* stannic fluoride (SnF4) [I4/mmm]: r2SCAN+rVV10 theoretical band gap 4.2 eV
* AgHg2GaTe4 [Pm]: HSE06 with spin-orbit coupling share of the valence edge's spins on one axis in HSE06 99 %, spin splitting at the valence edge in HSE06 92 meV, Rashba coefficient of the valence edge in HSE06 4.60 eV Å, overall share of the valence edge's spins on one axis in HSE06 77 %, valley splitting of the valence edge in HSE06 0.000 meV
* Tl2S [Fd-3m]: r2SCAN+rVV10 volume 30 Å³/atom [expt.: Tl2S (R3): volume = 28.71 Å³/atom (diffraction)]
* NaLiAu [Imma]: DFT (r2SCAN) resistivity at 300 K of a square wire 8 nm wide in r2SCAN 12.4 μΩ cm
* rock-salt titanium(III) nitride [Fm-3m]: vdW-DF-C09 density of states within about 0.2 eV of the Fermi level 0.407 states/eV per atom, mean Fermi velocity 7.281 10⁵ m/s
* LiCaAs [Pnma]: hybrid DFT (HSE06) volume 21 Å³/atom
* Cu2CdGeTe4 [I-42m]: hybrid DFT (HSE06) theoretical band gap 0.3 eV
* hcp zinc metal [P6_3/mmc]: DFT (r2SCAN) (remark: doubtful) mean Fermi velocity 15.43 10⁵ m/s
* SrZn2As2 [P-3m1]: DFT-PBEsol elastic constant C33 108.4 GPa, elastic constant C44 19.19 GPa, Poisson's ratio (Hill average) 0.285, longitudinal speed of sound in a polycrystal 4.275 km/s, transverse speed of sound in a polycrystal 2.344 km/s, elastic Debye temperature 278.2 K
* ordered ZnS0.5Se0.5 [P-4m2], +1.5% biaxial strain in the (001) plane: PBE+D3(BJ) theoretical smallest direct gap 1.575 eV
* Sr6NiGaSn [Immm]: DFT-PBE density 3.93 g/cm³, energy above competing phases 72 meV/atom, cohesive energy 2.51 eV/atom, states at Fermi level 0.62 per eV per atom
* MgAl7 [P-6m2]: DFT-PBEsol bulk modulus 72 GPa
* SrPb2Cl6 [P-62m]: r2SCAN+rVV10 magnetic moment 0.0 μB/atom
* CuBeP [P4/nmm]: DFT (r2SCAN) density 4.60 g/cm³, energy above competing phases 15 meV/atom, cohesive energy 3.92 eV/atom
* NaFe2O3 [P-3m1]: r2SCAN+rVV10 magnetic moment 0.0 μB/atom
* Cs2KLiCl4 [I-42d]: r2SCAN+rVV10 theoretical band gap 5.7 eV